[HSE06] Li2ZrN2 (P-3m1, trigonal): calculated smallest valence-to-conduction band separation at the same k-point = 3.54 eV, bandgap calculated with spin–orbit coupling (SOC) = 2.76 eV
[GW (G0W0 from r2SCAN)] ordered Mg0.5Zn0.5O (R-3m, rhombohedral): calculated smallest valence-to-conduction band separation at the same k-point = 5.71 eV, spectral weight of the quasiparticle peak at the VBM = 0.79, CBM quasiparticle weight Z = 0.84, bandgap calculated with spin–orbit coupling (SOC) = 5.27 eV, calculated min. direct gap (incl. SOC) = 5.70 eV; vs experimental value: Mg0.5Zn0.5O (alloy): band gap 4.5 eV (film, metastable solid solution); Mg0.5Zn0.5O (alloy, P63mc): band gap 4.5 eV (film)
[HSE06] RbPrHgSe3 (Cmcm, orthorhombic) (remark: 4f levels left out): calculated smallest valence-to-conduction band separation at the same k-point = 2.14 eV, bandgap calculated with spin–orbit coupling (SOC) = 2.02 eV, calculated min. direct gap (incl. SOC) = 2.02 eV
[HSE06] ordered Hg0.8Cd0.2S (P3m1, trigonal): calculated smallest valence-to-conduction band separation at the same k-point = 0.66 eV, bandgap calculated with spin–orbit coupling (SOC) = 0.63 eV
[HSE06] C16H28CuN4O14 (P-1, triclinic): calculated smallest valence-to-conduction band separation at the same k-point = 4.50 eV
[HSE06] KAcHfO4 (I4mm, tetragonal): calculated smallest valence-to-conduction band separation at the same k-point = 5.41 eV, bandgap calculated with spin–orbit coupling (SOC) = 5.23 eV, calculated min. direct gap (incl. SOC) = 5.27 eV
[HSE06] Ba3Br2F4 (I4/mmm): calculated smallest valence-to-conduction band separation at the same k-point = 6.24 eV, bandgap calculated with spin–orbit coupling (SOC) = 6.04 eV, calculated min. direct gap (incl. SOC) = 6.04 eV
[r2SCAN+rVV10] Rb3Sr2NpSe6 (C2/m, monoclinic): calculated smallest valence-to-conduction band separation at the same k-point = 0.68 eV, bandgap calculated with spin–orbit coupling (SOC) = 0.53 eV
[HSE06] C12H22N10O8 (P-1, triclinic): calculated smallest valence-to-conduction band separation at the same k-point = 3.26 eV, bandgap calculated with spin–orbit coupling (SOC) = 2.97 eV
[HSE06] Fe2Pd(P2O7)2 (P21/c): calculated smallest valence-to-conduction band separation at the same k-point = 3.37 eV
[HSE06] TiTaSbO6 (P-31c, trigonal): calculated smallest valence-to-conduction band separation at the same k-point = 2.23 eV, bandgap calculated with spin–orbit coupling (SOC) = 1.87 eV, calculated min. direct gap (incl. SOC) = 2.16 eV
[HSEsol] Sr2NiUO6 (P21/c): calculated smallest valence-to-conduction band separation at the same k-point = 3.28 eV, density ρ = 7.18 g/cc, energy above the convex hull of competing phases = 29 meV atom⁻¹
[r2SCAN+U] Sr2Pb2SmCu3O8 (P4/mmm, tetragonal) (remark: 4f levels left out): calculated smallest valence-to-conduction band separation at the same k-point = 0.97 eV, bandgap calculated with spin–orbit coupling (SOC) = 0.87 eV
[HSE06] CaScGa (Pnma, orthorhombic): calculated smallest valence-to-conduction band separation at the same k-point = 0.52 eV, bandgap calculated with spin–orbit coupling (SOC) = 0.43 eV
[HSE06] LaF3 (P63/mmc, hexagonal): calculated smallest valence-to-conduction band separation at the same k-point = 8.00 eV, bandgap calculated with spin–orbit coupling (SOC) = 7.89 eV; vs experimental value: LaF3 (P-3c1): optical gap 10.1 eV (295 K, synchrotron VUV absorption edge), band gap 9.7 eV
[HSE06] LuBi2O4I (P4/mmm, tetragonal): calculated smallest valence-to-conduction band separation at the same k-point = 2.75 eV, bandgap calculated with spin–orbit coupling (SOC) = 1.78 eV, calculated min. direct gap (incl. SOC) = 2.02 eV